First-principles data

Br1 Cl2 Ni1 Tl1 in I4/mcm by r2SCAN+U+rVV10 -> computed least direct gap 1.72 eV
LiOsP (lithium osmium phosphide) in P4/nmm by r2SCAN+rVV10 -> net moment 0.00 μB/atom
Ni-Bi compound Ni9Bi in I4/mmm, u: 7.4, double counting: fixed, kelvin: 600 by PBEsol+DMFT at 600 K with U = 7.4 eV and a fixed double counting -> magnetic ions' share of the states at the poorer edge of the gap by DMFT, taken as 0 if there is no gap or a wide band sets it 0.0 %
LiCoF4 in Cc by r²SCAN -> energy above competing phases 22 meV/atom
anti-NiAs-type niobium mononitride by r²SCAN -> phonon-limited resistivity at 300 K 18.1 μΩ cm; vs expt.: NbN (fcc, Fm-3m): resistivity 78 μΩ cm
WMoC (tungsten molybdenum carbide) in I41md by GGA-PBEsol -> lowest optical phonon at the zone centre (negative if imaginary) 128.8 cm⁻¹, resistivity from phonons at 300 K (in the basal plane) 19.94 μΩ cm, resistivity from phonons at 300 K (along c) 24.09 μΩ cm, electron-phonon coupling constant λ 0.462, electrons' mean free path at 300 K 5.923 nm
Rb2HgGeO4 in I-4 by r2SCANh -> energy of formation -1.49 eV/atom
Cr2V7O10 in P-1 by r2SCAN+U -> net moment 0.00 μB/atom
C1 Ge1 Si2 in I-42d by LDA (remark: without LO-TO splitting) -> top optical phonon 713 cm-1
perovskite holmium scandium oxide by r²SCAN (remark: 4f levels left out) -> computed least direct gap 5.12 eV; vs expt.: HoScO3 (Pnma): optical gap 5.95 eV (extrapolated as a direct gap, at an unstated temperature, by spectroscopic ellipsometry, on a film)
RhBi2 in P21/c by r²SCAN -> volume 24.8 Å³/atom; vs expt.: volume 24.14 Å³/atom (diffraction)
beta-PdBi2, compare: structure by GGA-PBEsol -> volume in PBEsol 24.10 Å³ per atom, formation energy in PBEsol -0.237 eV per atom; vs expt.: volume 24.46 Å³/atom (diffraction)
Bi2 Br1 F6 Rb1 in Cmmm by r2SCAN+rVV10 -> density 6.21 g/cm³, cohesive energy 3.81 eV/atom
WNbC2 (tungsten niobium carbide) in Pmm2 by GGA-PBEsol -> density of states within about 0.2 eV of the Fermi level 0.607 states/eV per atom, mean Fermi velocity 3.663 10⁵ m/s, Drude plasma energy (mean over directions) 5.031 eV, resistivity times mean free path, ρλ (mean over directions) 8.596 10⁻¹⁶ Ω m²
Cs4AuSb in I41/amd by GGA-PBE -> net moment 0.00 μB/atom
KBr2Cl in C2/m by r2SCAN+rVV10 -> net moment 0.00 μB/atom
Pb2HfTiO6 in P4mm, at 20 GPa by GGA-PBE -> computed band gap 1.67 eV
Al2 As2 In1 N1 in I-4m2 by PET-OMat-S (machine-learned potential) -> energy of formation -0.35 eV/atom
zinc-blende ZnSe in F-43m by r2SCAN+rVV10 -> density 5.34 g/cm³, energy above competing phases -494 meV/atom, cohesive energy 3.02 eV/atom; vs expt.: density 5.28 g/cm³ (sphalerite), cohesive energy 2.585 eV per atom
RbIrCl6 in R-3m by r2SCAN+rVV10 -> net moment 0.00 μB/atom
MnRhBi in F-43m by r²SCAN -> net moment 0.00 μB/atom
alpha-trimagnesium diantimonide by r2SCAN+rVV10 -> hole mass in the heaviest direction 1.08 mₑ, holes' distance to the next band at their edge 0.42 eV, electrons' least distance to the next band, among the states near their edge 0.97 eV, holes' least distance to the next band, among the states near their edge 0.32 eV, distance from the electrons' edge to the other spin's 0.00 eV, distance from the holes' edge to the other spin's 0.00 eV; vs expt.: hole mass 0.57 m_e (approximate)
bcc niobium metal by GGA-PBEsol -> lattice constant a 3.270 Å, density 8.824 g/cm³, mean distance to the nearest neighbour 2.832 Å, mean distance from Nb to its 8 nearest neighbours 2.832 Å; vs expt.: a = 3.295 Å (bcc (A2)), density 8.58 g/cm³ (bcc)
Mg-Zn compound MgZn12 in I4/mmm by PBEsol, at 300 K with vibrations -> volume at 300 K with vibrations by PBEsol 15.23 Å³ per atom
cubic rhenium(VI) oxide in Pm-3m, at 20 GPa by GGA-PBE (remark: without LO-TO splitting) -> top optical phonon 839 cm-1
TiCuGe in Pnma by GGA-PBE -> density 6.93 g/cm³, energy above competing phases 22 meV/atom, cohesive energy 4.61 eV/atom, states at Fermi level 0.68 per eV per atom
c-boron monophosphide by GGA-PBEsol -> lattice constant a 4.520 Å, density 3.004 g/cm³, mean distance to the nearest neighbour 1.957 Å, shortest distance from B to its first shell of neighbours 1.957 Å, longest distance from B to its first shell of neighbours 1.957 Å; vs expt.: a = 4.538 Å (sphalerite, 298 K, low-temperature form), density 2.9 g/cm³ (cubic, 298 K)
potassium hexafluorotitanate(IV) in P-3m1 by r2SCAN+rVV10 -> density 3.17 g/cm³, energy above competing phases -65 meV/atom, cohesive energy 4.92 eV/atom; vs expt.: density 3.012 g/cm³ (relative density)
MgNiP (magnesium nickel phosphide) in Pnma, no spin by r²SCAN -> density 4.70 g/cm³, cohesive energy 3.90 eV/atom, states at Fermi level 0.425 per eV per atom
Ni-Ag compound NiAg3 in P-6m2 by EAM (force field) (remark: without LO-TO splitting) -> top optical phonon 214 cm-1
NaCl-type strontium sulphide, at 2 GPa by GW (G₀W₀@PBE) -> computed smallest direct gap 4.297 eV; vs expt.: SrS (NaCl structure, Fm-3m) at ambient pressure: smallest direct gap 4.83 eV (2 K, at X)
CuCdPS4 in Pna21 by r²SCAN -> energy of formation -0.47 eV/atom